First-principles data

## SbF₃ (antimony trifluoride) (Pnma)
r2SCAN+rVV10 results
phonon contribution to the entropy (T = 50 K): 18.0 J/(mol K)
phonon contribution to the entropy (T = 100 K): 44.4 J/(mol K)
phonon contribution to the entropy (T = 200 K): 88.4 J/(mol K)
phonon contribution to the entropy (T = 298 K): 120.8 J/(mol K)
phonon contribution to the entropy (T = 600 K): 185.2 J/(mol K)
phonon contribution to the entropy (T = 1000 K): 235.2 J/(mol K)
experimental value: SbF3 (Ama2): standard entropy = 30.4 cal/(mol K) (298 K)

## GeS₂ (germanium disulfide) (I4̄2d)
r2SCAN results
equilibrium volume at 300 K: 24.52 Å3/atom
density at 300 K: 3.09 g cm⁻³
bulk modulus K_0 in the static approximation: 22 GPa
bulk modulus B at 0 K: 22 GPa
bulk modulus B at 300 K: 21 GPa
Cp at 300 K: 66.0 J/(mol K)
experimental value: volume = 22.88 Å³/atom (diffraction); GeS2 (amorphous): bulk modulus = 13.5 GPa; GeS2 (orthorhombic, Fdd2): density = 3.01 g/cm³; GeS2 (phase not stated): heat capacity = 15.702 cal/(mol K) (298 K)